r2SCAN+U run on Mn2ZnNa2O6 [C2/m, No. 12] finished: magnetisation = 0.58 T
r2SCAN+rVV10 with HSE06 band edges run on KCl (110)/Rh (111) interface finished: electron barrier = 2.78 eV
DFT-PBEsol run on Al4CuTi5(101) slab [P4/mmm, No. 123], 8.3 Å thin film finished: surface energy = 2.2 J/m²
DFT-PBEsol run on beta2-UNa2F6 finished: volume = 13 Å³ per atom [lab value: UNa2F6 (P3): volume = 13.01 Å³/atom (diffraction)]
DFT (r2SCAN) run on Rh4HfCa3 [P4/mmm, No. 123] finished: field gradient Vzz (Hf) = 6.33 ×10²¹ V/m², field gradient's asymmetry (Hf) = 0.00, quadrupole coupling size (Hf) = 516 MHz, highest NQR line (Hf) = 111 MHz
r2SCAN with HSE06's shift run on amorphous Ge13Te52S35 (remark: a learned potential made the glass; this method failed a lab check: Tauc gap, between like materials) finished: calculated Tauc gap = 0.963 eV
r2SCAN+U run on uranium dioxide (UO2) [Fm-3m, No. 225] finished: energy of formation = -3.7 eV per atom [lab value: formation enthalpy = -1085 kJ/mol (298 K)]
DD-RSH-CAM run on C-type lanthanum oxide, C_O defect finished: transition level above valence band (-1/-2) = 4.76 eV, transition level below conduction band (-1/-2) = 1.46 eV
hybrid DFT (HSE06) run on Ga3V2Ti [Cmmm, No. 65] finished: elastic Debye temperature = 485.7 K
r2SCAN+SOC run on Ba3Ga2N4 [Pnna], electrons finished: Seebeck coefficient at 600 K (doping 1e+18 per cm³) = -478 μV/K, Seebeck coefficient at 600 K (doping 1e+19 per cm³) = -283 μV/K, Seebeck coefficient at 600 K (doping 1e+20 per cm³) = -116 μV/K, Seebeck coefficient at 600 K (doping 1e+21 per cm³) = -14 μV/K
DFT (r2SCAN) run on ZnIr2LaCa [Imm2, No. 44] finished: unscreened plasma energy of free electrons = 3.37 eV, least unscreened plasma energy over polarisations = 2.98 eV, lowest plasmon = 12.18 eV, sunlight absorbed by an opaque piece = 49 %, daylight through a 10 nm film = 30 %, width of hyperbolic range = 0.00 eV
hybrid DFT (HSE06) run on NaAuF5 [P-1] finished: calculated band gap = 3.6 eV
DFT (r2SCAN) run on V5As3 [P63/mcm, No. 193] (remark: the magnetic order is undecided) finished: largest atomic moment = 1.65 μB, magnetisation = 0.00 T, size of the spin polarisation at Fermi level = 0.00 %, lead of parallel spins over the best other order = -52 meV per magnetic atom
DFT (r2SCAN) run on Nb3Ta4Hf [P4/mmm, No. 123] finished: energy of formation = 0.1 eV per atom
hybrid DFT (HSE06) run on IGZO (InGaZnO4) [P2/m, No. 10], Al_Zn-Va_Ga associate, ordered mixed crystal (remark: the host may rearrange around Al_Zn–v_Ga(+1); Al_Zn–v_Ga can rearrange into a lower defect; the host may rearrange around v_Ga(0); v_Ga can rearrange into a lower defect) finished: binding energy (positive if they attract) (Al_Zn(+1) + v_Ga(0) → Al_Zn–v_Ga(+1)) = 0.73 eV
r2SCAN+rVV10 run on CuY2KBr8 [P-1, No. 2] finished: energy of formation = -1.7 eV per atom